Crystal; Symmetry; Case; Functional; Remark; Result; experiment
Mg2Y3Sn; #164; -; PET-OMat-S (machine-learned potential); -; volume per atom 27 A^3/atom; -
NiPd5; #189; -; r2SCAN meta-GGA; -; lowest zone-center optical phonon frequency (negative if imaginary) -233.4 cm^-1; -
Na3YPu2Te6; C2/m; -; r²SCAN+rVV10; -; "electron occupation of the 4d subshell per yttrium atom 1.8; electron occupation of the 6d subshell per plutonium atom 2.1; electron occupation of the 5f subshell per plutonium atom 5.3; Pu 5f-band center vs. VBM (occupied states) -0.77 eV; electron occupation of the 5s subshell per tellurium atom 1.7; Te 5s-band center vs. VBM (occupied states) -10.45 eV"; -
WTc2As12; #15; -; HSE06 hybrid DFT; -; calculated electronic band gap 0.0 eV; -
yttrium orthoscandate (YScO3); #73; -; an estimate of Ce³⁺'s light (PBEsol ΔSCF and a learned potential's force constants, scaled to measurement); -; estimated Ce³⁺ 5d–4f photoluminescence (PL) energy 2.42 eV; -
RbCu3S2; #12; -; r²SCAN with spin–orbit coupling; The undoped crystal's own electrons and holes change the coefficient by 10 μV/K or more up to 10¹⁹ per cm³ at 900 K, and the second set's often at heavier doping and lower temperature too. Those values hang on the gap, and on giving electrons and holes the same relaxation time. r2SCAN usually makes a gap too narrow. HSE06 gives these bands a gap of 1.54 eV; "Seebeck coefficient along the maximum-conductivity direction at zero doping and T = 600 K 111 uV/K; Seebeck coefficient along the maximum-conductivity direction at zero doping and T = 900 K 87 uV/K; zero-doping Seebeck coefficient at 600 K in the second most conductive principal direction -695 uV/K; zero-doping Seebeck coefficient at 900 K in the second most conductive principal direction -502 uV/K; Seebeck coefficient α without doping (third most conductive axis, T = 600 K) -629 uV/K; Seebeck coefficient α without doping (third most conductive axis, T = 900 K) -397 uV/K"; -
orthorhombic LaAsTe(001)/trigonal lanthanum oxyselenide (01-11) junction; -; -; r²SCAN+rVV10; -; "ideal work of separation 1.02 J m-2; minimum interfacial distance 2.97 Å; dipole potential step across the interface 0.492 eV"; -
Cu3TaSe2S2; #35; -; r²SCAN with spin–orbit coupling; -; "Seebeck coefficient along a at zero doping and T = 900 K 87 uV/K; intrinsic b-axis thermopower at 900 K 220 uV/K; undoped c-axis Seebeck coefficient at 900 K 136 uV/K"; -
diamond cubic elemental silicon; #227; In_Si–Sb_Si; HSE06 hybrid DFT; -; pairing energy (In_Si[1−] + Sb_Si[1+] -> (In_Si-Sb_Si)[0], energy cost of separating the pair) 0.60 eV; -
BaRh2Zn2; #139; -; r2SCAN meta-GGA; -; "abs. cross section per particle volume (small sphere in water, 400–700 nm) 17 μm²/μm³; abs. cross section per particle volume (small sphere in water, 700–1350 nm) 7.1 μm²/μm³"; -
Y2BiO2; I4/mmm; -; r2SCAN meta-GGA; -; bulk elastic modulus 76 GPa; -
monoclinic germanium monophosphide; #12; -; r²SCAN with spin–orbit coupling; The undoped crystal's own electrons and holes change the coefficient by 10 μV/K or more up to 10¹⁹ per cm³ at 900 K, and the second set's often at heavier doping and lower temperature too. Those values hang on the gap, and on giving electrons and holes the same relaxation time. r2SCAN usually makes a gap too narrow. HSE06 gives these bands a gap of 1.10 eV; "undoped electrical conductivity over relaxation time at 600 K 0.0063 ×10¹⁸ per Ω m s; undoped electrical conductivity over relaxation time at 900 K 0.13 ×10¹⁸ per Ω m s"; -
strontium zincate (SrZnO2); #62; (010) facet, d_slab = 5.0 Å; HSE12; -; calculated direct band gap 2.928 eV; SrZnO2 (Pnma): band gap 3.95 eV (nanostructure, optical absorption edge)
carbon ditelluride (CTe2); #60; at 1.5 GPa; PET-OMat-S+D3(BJ) (machine-learned potential); -; lowest zone-center optical phonon frequency (negative if imaginary) 23.62 cm^-1; -
Cd2(SO4)(OH)2; #15; V_Cd defect, Δμ at the growth limit of lowest defect ΔH_f; r²SCAN with HSE06 band edges; -; "formation energy at the VBM for charge state +2 2.86 eV; formation energy at the VBM for charge state +1 2.40 eV; formation energy at the VBM for charge state -1 5.33 eV; formation energy at the VBM for charge state -2 7.91 eV"; -
α-quartz silicon(IV) oxide; #154; Mg_Si–H_i; HSE06 hybrid DFT; "the host may rearrange around Mg_Si–H_i(+2); the host may rearrange around Mg_Si(+1); a lower state of Mg_Si(+1) may be missing"; pairing energy (p-type limit, E_F = E_v, energy cost of separating the pair) 1.07 eV; -
YAlN2; #33; -; PET-OMat-S (machine-learned potential); -; bulk elastic modulus 143 GPa; -
Tl2AsHS4; #1; -; HSE06 hybrid DFT; -; calculated electronic band gap 2.5 eV; -
CdI2-type hafnium(IV) telluride; -; -; r²SCAN+D3(BJ); -; "mean NN distance 2.878 Å; lattice constant a 3.968 Å; c-axis lattice parameter 6.755 Å; mean distance d_avg of the 3 nearest atoms from the Te site 2.878 Å"; a = 3.951, c = 6.659 Å (CdI2 type)
cubic perovskite SrFeO3; Pm-3m; -; r²SCAN+U; -; "reflectivity at 450 nm 33 %; reflectivity at 550 nm 24 %; reflectivity at 633 nm 21 %; reflectivity at 650 nm 20 %"; -
Sr2AlGeBi; #11; -; PET-OMAD-S (machine-learned potential); -; E_form -0.6 eV atom⁻¹; -
YPt2 on a gallium nitride (10-10) substrate; -; -; r²SCAN with HSE06 band edges; this method failed its lab check; "Schottky barrier height for electrons 1.57 eV; Schottky barrier height for holes 1.58 eV"; -
C19H14O3; #2; -; r²SCAN+rVV10 shifted to the HSE06 gap; -; "direct-transition absorption onset at α = 1 × 10⁴ cm⁻¹ 3.32 eV; calculated offset of the absorption onset above the band gap 0.13 eV; direct-transition absorption onset at α = 10 × 10⁴ cm⁻¹ 3.51 eV; coefficient of direct absorption for 589 nm light 0.00 per μm; η_max of an ideal 0.5 μm thick solar cell (direct transitions only) 2.0 %"; -
BaSrTcO4; I4mm; -; r2SCAN meta-GGA; -; CBM effective mass 1.40 m0; -
Mo2Br8Cl; C2/m; -; r²SCAN+U+rVV10; -; "electron effective mass along b 5.1 m0; m_e* along a 28 m0"; -
La3Ir2O; #15; -; r2SCAN meta-GGA; -; "electric field gradient V_zz at O 2.90 ×10²¹ V/m²; η_Q(O) 0.33; O quadrupolar coupling magnitude 1.80 MHz; highest pure quadrupole resonance frequency of oxygen 0.528 MHz"; -
Sc5Si2Bi2; #64; -; r²SCAN+rVV10; -; calculated electronic band gap 0.0 eV; -
KB3SeO7; #14; (120) facet; r2SCAN meta-GGA; may be polar; surface formation energy 0.4 J m-2; -
Rh7SnBi2Te2; #12; recoil-free γ-ray resonance absorption by tin-119; r2SCAN meta-GGA; -; "Sn isomer shift relative to CaSnO3 or SnO2 1.32 mm/s; ΔE_Q(Sn) 0.26 mm/s; electric field gradient V_zz at Sn -3.05 ×10²¹ V/m²; η_Q(Sn) 0.21"; -
Rb3ICl2F6; #12; -; PBEsol+D3(BJ); -; calculated electronic band gap 2.8 eV; -
BiAlOsO6; #149; -; HSE06 hybrid DFT; -; calculated electronic band gap 0.7 eV; -
tetragonal ruthenium dioxide (100)/orthorhombic copper diselenide (010) junction, fit 3; -; -; r²SCAN+rVV10; -; "ideal work of separation 0.634 J m-2; minimum interfacial distance 1.79 Å; contact potential across the interface 0.573 eV"; -